RbLiMnO₂ (Amm2, No. 38)
functional: DFT (r2SCAN)
largest atomic moment: 3.66 μB
magnetisation: 0.00 T
lead of parallel spins over the best other order: -152 meV per magnetic atom

La2NiAlO6 (P21/c)
functional: r²SCAN+U
remark: the magnetic order is undecided
largest atomic moment: 1.47 μB
magnetisation: 0.10 T
lead of parallel spins over the best other order: 0.0 meV per magnetic atom

FeNbBr₆ (C2, No. 5)
functional: PBE+U
remark: the magnetic order is undecided
largest atomic moment: 3.54 μB
magnetisation: 0.12 T
lead of parallel spins over the best other order: -6 meV per magnetic atom

U₂Ni₂Sn (P4/mbm, No. 127)
functional: DFT (r2SCAN)
largest atomic moment: 2.00 μB
magnetisation: 0.00 T
size of the spin polarisation at Fermi level: 0.0 %
lead of parallel spins over the best other order: -35 meV per magnetic atom

FeHf(BO3)2 (P-1)
functional: DFT-PBE
largest atomic moment: 3.40 μB
magnetisation: 0.00 T
lead of parallel spins over the best other order: -2 meV per magnetic atom

Li₂Ta₃WO₁₂ (Cmm2, No. 35)
functional: DFT (r2SCAN)
remark: the magnetic order is undecided
largest atomic moment: 0.08 μB
magnetisation: 0.00 T
size of the spin polarisation at Fermi level: 8 %
lead of parallel spins over the best other order: 1 meV per magnetic atom

Ca2CuO3 (Immm)
functional: DFT (r2SCAN)
largest atomic moment: 0.48 μB
magnetisation: 0.00 T
lead of parallel spins over the best other order: -84.5 meV per magnetic atom
expt.: ordered moment 0.09 μB (quasi one-dimensional corner-sharing Cu-O chain structure, single crystal, for Cu, zero-field muon spin relaxation)

ThMn₂Si₂ (I4/mmm, No. 139)
functional: DFT-PBE
largest atomic moment: 1.75 μB
magnetisation: 0.00 T
size of the spin polarisation at Fermi level: 0.0 %
lead of parallel spins over the best other order: -22 meV per magnetic atom
expt.: ordered moment 1.75 μB (tetragonal, for Mn)